At the r²SCAN + SOC level, CoNiZr6 (I4/mmm) shows an orbital moments (spins along c, Co) of 0.053 μB, an orbital moments (spins along c, Ni) of 0.011 μB, an orbital moments (spins along a, Co) of 0.055 μB and an orbital moments (spins along a, Ni) of 0.033 μB.

According to r2SCAN, La3BiTe2 (P-3m1) has a width of the hyperbolic range of photon energy of 0.00 eV, a chroma C* of 5, a lightness L* of 59, a redness a* of 2, a yellowness b* of -4 and a least plasma energy over polarisations of 3.31 eV.

At the r2SCAN level, IrSc6Sn2 (P-62m) shows a formation energy of -0.7 eV per atom.

At the r2SCAN level, Fe2Rh3Pd2 (Cmmm) shows a plasma frequency of 4.91 eV, a rms Fermi velocity of 3.75 ×10⁵ m/s, a resistivity times mean free path of 8.65 ×10⁻¹⁶ Ω m², a lowest plasma frequency of 1.22 eV, a highest plasma frequency of 5.96 eV and a resistivity times mean free path along best axis of 5.86 ×10⁻¹⁶ Ω m².

At the r²SCAN with HSE06 band edges level, WGe2 on InAs(110) (remark: this method failed a lab check: a barrier's change between two contacts on one III–V crystal; this method failed a lab check: a barrier's change between two nitrides or other such compounds on Si or Ge) shows an electron barrier of -0.436 eV and a hole barrier of 0.685 eV.

According to r2SCAN, a neutral vacancy on the Mn sublattice in MnPt (P4/mmm) (Mn-rich conditions) has a formation energy of 2.1 eV.

According to r2SCAN, Co2P2Pr (I4/mmm) has a states at the Fermi level per eV per atom of its element (Pr 5d) of 0.49, a states at the Fermi level per eV per atom of its element (Co 3d) of 0.55 and a states at the Fermi level per eV per atom of its element (P 3p) of 0.26.

At the r²SCAN+rVV10 level, Ba6I3RhS2 (C2/m) shows a theoretical band gap with spin-orbit coupling of 0.00 eV.

Experimentally, CoNi3 (alloy, Fm-3m) has an ordered moment of 1.9 μB (for Co, neutron diffuse scattering). According to N12, CoNi3 (P-6m2) has a mean Fermi velocity of 2.296 10⁵ m/s, a spin polarisation near the Fermi level of -79.30 % and a largest spin moment on one atom of 1.624 μB.

According to PBEsol, EuScZn4 (Pmmm) has a density of 6.916 g/cm³, a mean distance to the nearest neighbour of 2.662 Å, a lattice constant a of 3.193 Å, a lattice constant b of 4.419 Å, a lattice constant c of 7.800 Å and a mean distance from the Eu site to its 14 nearest neighbours of 3.106 Å.

According to SG4, NiSiZr (P-62m) has a volume of 15 Å³ per atom.

At the r²SCAN+rVV10 level, a cubic KI(100)/hexagonal ZnO(10-10) junction shows a work of separation of 0.808 J/m², a shortest distance across of 2.56 Å and an interface dipole of -1.37 eV.

According to r²SCAN+D4, CH4O2N2 (P212121) has a density of 1.75 g/cm³ and an energy above competing phases of 136 meV/atom.

According to PBE0, Mg on Zn's site next to N on O's site in InGaZnO4 (P2/m) (an ordered alloy) has a binding energy (positive if they attract) (Mg_Zn(0) + N_O(0) → Mg_Zn–N_O(0)) of -0.16 eV and a binding energy (positive if they attract) (Mg_Zn(0) + N_O(-1) → Mg_Zn–N_O(-1)) of -0.08 eV.

According to WC, ordered Mo0.5W0.5Pt2 (Pmmm) (1/1 superlattice) has a density of states within about 0.4 eV of the Fermi level of 0.563 states/eV per atom.

At the r²SCAN + SOC level, Al2BaSi2 (Cmcm) (remark: The undoped crystal's own electrons and holes change the coefficient by 10 μV/K or more up to 10²¹ per cm³ at 300 K, up to 10²¹ at 600 K and up to 10²¹ at 900 K, and the second set's often at heavier doping and lower temperature too. Those values, of which some even have their sign reversed, hang on the overlap, and on giving electrons and holes the same relaxation time. r2SCAN can close a real gap) shows a undoped conductivity over relaxation time (300 K) of 97 ×10¹⁸ per Ω m s, a undoped conductivity over relaxation time (600 K) of 98 ×10¹⁸ per Ω m s and a undoped conductivity over relaxation time (900 K) of 100 ×10¹⁸ per Ω m s.